DFT results

Formula & Symmetry & System & lab value & Functional & Remark & Result \\
\hline
Al$_2$In$_4$P$_3$Sb$_3$ & P3m1 & uniaxial ε_[11$\bar{2}$0] = +1.6%, ε$_⊥$ = 0 & - & mBEEF & - & energy relative to the unstrained cell 1.652 meV/atom; uniaxial stress, positive in tension 1.408 GPa \\
MnNiO$_9$P$_2$Zn & Pnma & - & - & r²SCAN+U shifted to the HSE06 gap & - & refractive index at 589 nm (along a) 1.94; refractive index at 589 nm (along b) 1.92; refractive index at 589 nm (along c) 1.92 \\
Al$_4$AsSb$_3$ & P$\bar{4}$3m & - & - & revTPSS & - & hole mass (harmonic mean over directions) 0.198 m_e; energy of mixing from AlAs and AlSb in the F-43m structure 24.42 meV/atom \\
BaLaPt$_2$Zn$_2$ & P$\bar{3}$m1 & - & - & r²SCAN & - & lowest optical phonon at the zone centre (negative if imaginary) 54.96 cm⁻¹ \\
HfMn$_4$Nb & P6$_3$mc & double counting: fixed, bands: r2scan, kelvin: 600 & - & r²SCAN+DMFT at 600 K with a fixed double counting & - & magnetic ions' share of the states at the poorer edge of the gap by DMFT, taken as 0 if there is no gap or a wide band sets it 0.00 % \\
Bi$_4$Pd$_2$Rh & C2/m & - & - & r²SCAN & - & electrons per atom (filled shells, Rh 4d) 8.5; band centre from the Fermi level (filled shells, Rh 4d) -2.47 eV; electrons per atom (filled shells, Pd 4d) 9.3; band centre from the Fermi level (filled shells, Pd 4d) -3.29 eV; electrons per atom (filled shells, Bi 6s) 1.8; band centre from the Fermi level (filled shells, Bi 6s) -11.12 eV \\
CuPt$_5$Y$_4$ & C2/m & - & - & r²SCAN & - & resistivity times mean free path along worst axis 31.1 ×10⁻¹⁶ Ω m² \\
HfMg$_5$Pd$_6$ & Immm & - & - & r²SCAN & - & mean Bader charge (Mg) 1.58 e; mean Bader charge (Hf) 1.69 e; mean Bader charge (Pd) -1.60 e \\
Cl$_2$HPa & P6$_3$/mmc & - & - & r²SCAN+rVV10 & - & wavelength (dip in reflectance) 560 nm; reflectance (dip in reflectance) 5 % \\
Al$_{10}$CaPd$_2$ & Cmcm & - & - & r²SCAN & - & permittivity at 633 nm (ε1) -16; permittivity at 633 nm (ε2) 33 \\
Se$_2$W & R$\bar{3}$m & - & Se2W (P63/mmc): formation enthalpy = -0.64 eV per atom (at 298 K) & LDA & - & energy of formation -0.29 eV per atom \\
CoIr$_2$Nb & Ama2 & - & - & rMS-RPBEl & - & density of states within about 0.2 eV of the Fermi level 0.539 states/eV per atom \\
Co$_4$FeTi$_5$ & P4/mmm & - & - & r²SCAN & - & mean interband ε2 from 800 to 2500 nm 16 \\
Ba3As14 & P21/c & - & - & r²SCAN+rVV10 and r²SCAN & - & strongest infrared line 146 cm-1; strongest infrared line's intensity 194 km/mol; total infrared intensity 1131 km/mol; highest polar longitudinal frequency 264 cm-1 \\
LiNa$_3$NiO$_6$Se & C2 & - & - & r²SCAN+U & - & magnetisation 0.19 T \\
PoS$_2$ & P$\bar{3}$m1 & - & - & HSE06+D3 & - & theoretical band gap 0.93 eV \\
C2H13B11KNO & C2/m & at 300 K & - & r²SCAN+rVV10 & - & cubic forces at classical thermal displacements percent of harmonic 15 \\
NiTe$_2$Zr$_6$ & P$\bar{6}$2m & - & - & r²SCAN & - & resistivity times mean free path along worst axis 173 ×10⁻¹⁶ Ω m² \\
Br$_4$Cl$_2$CoCs$_2$ & Immm & - & - & r²SCAN+U+rVV10 & - & field gradient Vzz (Cs) 0.16 ×10²¹ V/m²; field gradient's asymmetry (Cs) 0.94; quadrupole coupling size (Cs) 0.013 MHz; highest NQR line (Cs) 0.003 MHz; field gradient Vzz (Co) 10.2 ×10²¹ V/m²; field gradient's asymmetry (Co) 0.06 \\
Al$_2$BaP$_2$ & P2$_1$/c & - & - & HSE06+SOC & - & undoped carriers of each sign (900 K) 1.6e+16 per cm³ \\
AgO$_7$P$_2$Sr & P2$_1$/c & - & - & HSE & - & theoretical least direct gap 2.40 eV \\
Cs$_2$I$_6$LiNi & P$\bar{3}$m1 & - & - & r²SCAN+U+rVV10 & - & largest spin moment within a sphere 1.44 μB \\
SrMg2Sn2 & I4/mmm & - & - & r²SCAN & - & states at Fermi level with spin-orbit coupling 0.26 per eV per atom \\
F$_{11}$OV$_4$ & P1 & - & - & r²SCAN+U & - & mean Bader basin volume (V) 7.5 Å³; mean Bader basin volume (O) 14.8 Å³; mean Bader basin volume (F) 14.0 Å³ \\
Sc3Co2Ru & P4/mmm & - & - & r²SCAN & - & permittivity at 633 nm (ε1) 5.4; permittivity at 633 nm (ε2) 15 \\
Ca$_4$GeN$_4$ & P2$_1$/c & Ge antisite on the N site, reduced coordinates (0.4, 0.52, 0.61), position 4e & - & r²SCAN with HSE06 band edges & further charges may be stable & zero phonon line (hole capture at charge -1) 1.83 eV; relaxation energy (hole capture at charge -1) 0.52 eV; mean phonon energy (hole capture at charge -1) 48 meV; emission peak if radiative (hole capture at charge -1) 1.31 eV \\
GaInO$_4$Zn & P2/m & O-site N complexed with an O vacancy defect, long-range-ordered alloy & - & r²SCAN & the host may rearrange around N_O–v_O(+7); N_O–v_O(+7) may not be converged; N_O–v_O(+6) may not be converged & transition level above valence band (+7/+6) -0.75 eV \\
CsBeSi3P5 & C2/c & - & - & r²SCAN+rVV10 & - & density 3.00 g/cm³; energy above competing phases 4 meV/atom; cohesive energy 4.14 eV/atom \\
GaRu$_2$Y$_2$(011) slab & Immm & - & - & r²SCAN & - & work function 3.79 eV \\
Rb$_2$S$_2$ & Immm & - & - & r²SCAN+rVV10 & - & vibrational free energy (50 K) 23 meV/atom; vibrational free energy (100 K) 16 meV/atom; vibrational free energy (200 K) -13 meV/atom; vibrational free energy (298 K) -52 meV/atom; vibrational free energy (600 K) -217 meV/atom; vibrational free energy (1000 K) -494 meV/atom \\
AuGe2 & Pnnm & - & - & r²SCAN & - & colour CIELAB (L*) 82; colour CIELAB (a*) 1; colour CIELAB (b*) -5; colour CIELAB (C*) 5 \\
Ge(001) contacted by Sn & - & - & - & r²SCAN & - & interface energy 0.45 J/m² \\